Formula  Space group  Functional  Remark  Result  observed
YAg3P2S8  C2/c  r2SCAN meta-GGA  -  frequency of the highest phonon mode 586 cm⁻¹; frequency of the highest longitudinal optical (LO) mode at the Γ point 585 cm⁻¹; phonon band center 222 cm⁻¹; Debye temperature from the mean phonon frequency 425 K; largest frequency gap in the phonon band structure 105 cm⁻¹; phonon zero-point energy E_ZP 41.2 meV per atom  -
Fe2CuGe2  Pmma  r2SCAN meta-GGA  may be too low, without LO-TO splitting  frequency of the highest phonon mode 345 cm⁻¹  -
Mg2SeBr2  R-3m  r2SCAN+rVV10  -  frequency of the highest phonon mode 338 cm⁻¹; phonon band center 158 cm⁻¹; Debye temperature from the mean phonon frequency 303 K; largest frequency gap in the phonon band structure 24 cm⁻¹; phonon zero-point energy E_ZP 29.4 meV per atom; specific heat at constant volume at 298 K 0.410 J/(g K)  -
8H-barium manganese trioxide  -  r2SCAN+U  -  frequency of the highest phonon mode 726 cm⁻¹; phonon band center 338 cm⁻¹; Debye temperature from the mean phonon frequency 649 K; largest frequency gap in the phonon band structure 0 cm⁻¹; phonon zero-point energy E_ZP 62.9 meV per atom; specific heat at constant volume at 298 K 0.405 J/(g K)  BaMnO3 (15R hexagonal perovskite, R-3m): Debye temperature = 358 K (ceramic, calorimetric, relaxation calorimetry)
MgZnNiF6  P-31c  r2SCAN+U  -  frequency of the highest phonon mode 559 cm⁻¹; frequency of the highest longitudinal optical (LO) mode at the Γ point 559 cm⁻¹; phonon band center 293 cm⁻¹; Debye temperature from the mean phonon frequency 562 K; largest frequency gap in the phonon band structure 0 cm⁻¹; phonon zero-point energy E_ZP 54.4 meV per atom  -
AgRuO3  R-3  r2SCAN meta-GGA  -  frequency of the highest phonon mode 625 cm⁻¹; phonon band center 315 cm⁻¹; Debye temperature from the mean phonon frequency 604 K; largest frequency gap in the phonon band structure 65 cm⁻¹; phonon zero-point energy E_ZP 58.6 meV per atom; specific heat at constant volume at 298 K 0.387 J/(g K)  -
GdBi4O8  Cm  r2SCAN meta-GGA  has imaginary modes; may be too low, without LO-TO splitting  frequency of the highest phonon mode 561 cm⁻¹  -
Mg6CoO8  Fm-3m  r2SCAN+U  -  frequency of the highest phonon mode 685 cm⁻¹; frequency of the highest longitudinal optical (LO) mode at the Γ point 685 cm⁻¹; phonon band center 412 cm⁻¹; Debye temperature from the mean phonon frequency 790 K; largest frequency gap in the phonon band structure 0 cm⁻¹; phonon zero-point energy E_ZP 76.6 meV per atom  -
MgAs2O6  P63/mcm  r2SCAN meta-GGA  -  frequency of the highest phonon mode 799 cm⁻¹; phonon band center 450 cm⁻¹; Debye temperature from the mean phonon frequency 863 K; largest frequency gap in the phonon band structure 0 cm⁻¹; phonon zero-point energy E_ZP 83.7 meV per atom; specific heat at constant volume at 298 K 0.561 J/(g K)  -
Ca2BiZnO5  Cmc21  r2SCAN meta-GGA  may be too low, without LO-TO splitting  frequency of the highest phonon mode 562 cm⁻¹  -
BaRuTeO6  P312  r2SCAN meta-GGA  -  frequency of the highest phonon mode 697 cm⁻¹; frequency of the highest longitudinal optical (LO) mode at the Γ point 691 cm⁻¹; phonon band center 356 cm⁻¹; Debye temperature from the mean phonon frequency 683 K; largest frequency gap in the phonon band structure 49 cm⁻¹; phonon zero-point energy E_ZP 66.2 meV per atom  -
P2S7  P21/c  r2SCAN+rVV10  -  frequency of the highest phonon mode 721 cm⁻¹; phonon band center 279 cm⁻¹; Debye temperature from the mean phonon frequency 536 K; largest frequency gap in the phonon band structure 122 cm⁻¹; phonon zero-point energy E_ZP 51.9 meV per atom; specific heat at constant volume at 298 K 0.651 J/(g K)  -
spinel MnIn2O4  -  r2SCAN+U  -  frequency of the highest phonon mode 589 cm⁻¹; phonon band center 317 cm⁻¹; Debye temperature from the mean phonon frequency 608 K; largest frequency gap in the phonon band structure 17 cm⁻¹; phonon zero-point energy E_ZP 58.9 meV per atom; specific heat at constant volume at 298 K 0.404 J/(g K)  -
RaZnAsF  P4/nmm  r2SCAN meta-GGA  -  frequency of the highest phonon mode 339 cm⁻¹; frequency of the highest longitudinal optical (LO) mode at the Γ point 339 cm⁻¹; phonon band center 139 cm⁻¹; Debye temperature from the mean phonon frequency 267 K; largest frequency gap in the phonon band structure 8 cm⁻¹; phonon zero-point energy E_ZP 25.9 meV per atom  -
SrCuSbOSe2  P21/m  r2SCAN meta-GGA  -  frequency of the highest phonon mode 639 cm⁻¹; frequency of the highest longitudinal optical (LO) mode at the Γ point 635 cm⁻¹; phonon band center 163 cm⁻¹; Debye temperature from the mean phonon frequency 313 K; largest frequency gap in the phonon band structure 243 cm⁻¹; phonon zero-point energy E_ZP 30.3 meV per atom  -
TlTeF5  Pnma  r2SCAN+rVV10  -  frequency of the highest phonon mode 598 cm⁻¹; frequency of the highest longitudinal optical (LO) mode at the Γ point 598 cm⁻¹; phonon band center 227 cm⁻¹; Debye temperature from the mean phonon frequency 435 K; largest frequency gap in the phonon band structure 60 cm⁻¹; phonon zero-point energy E_ZP 42.1 meV per atom  -
ordered YAgSe0.5S1.5  Cm  r2SCAN meta-GGA  -  frequency of the highest phonon mode 319 cm⁻¹; frequency of the highest longitudinal optical (LO) mode at the Γ point 319 cm⁻¹; phonon band center 154 cm⁻¹; Debye temperature from the mean phonon frequency 295 K; largest frequency gap in the phonon band structure 0 cm⁻¹; phonon zero-point energy E_ZP 28.6 meV per atom  -
Ba2PtZrO6  Fm-3m  r2SCAN meta-GGA  -  frequency of the highest phonon mode 780 cm⁻¹; phonon band center 311 cm⁻¹; Debye temperature from the mean phonon frequency 596 K; largest frequency gap in the phonon band structure 137 cm⁻¹; phonon zero-point energy E_ZP 57.8 meV per atom; specific heat at constant volume at 298 K 0.307 J/(g K)  -